Calculated properties

| crystal | space group | experiment | method | volume [Å³/atom] |
|---|---|---|---|---|
| Ce2Co2Si3Ge3 | C2 | - | LDA | 16 |
| Li2CdO2 | P-3m1 | - | r²SCAN | 10 |
| AuLi | Pmma | - | HSE | 15 |
| NaAg2ScCl6 | R-3 | - | GGA-PBEsol | 23 |
| SrCoGa | P4/nmm | - | HISS | 23 |
| ZnFe2(AsO4)2(OH)2 | P2_1/c | volume 10.94 Å³/atom (diffraction) | r2SCAN+U | 11 |
| TaNi6Cd | P4/mmm | - | r²SCAN | 12 |
| RbNa2Sn2Cl7 | Imm2 | - | r2SCAN+rVV10 | 28 |
| V5CrRu6 | Cmmm | - | r²SCAN | 13 |
| kalsilite (KAlSiO4) | P63 | volume 14.32 Å³/atom (diffraction) | r²SCAN | 14 |
| NiSnO3 | R-3 | - | r2SCAN+U | 11 |
| PdPuO4 | P21/c | - | r²SCAN | 13 |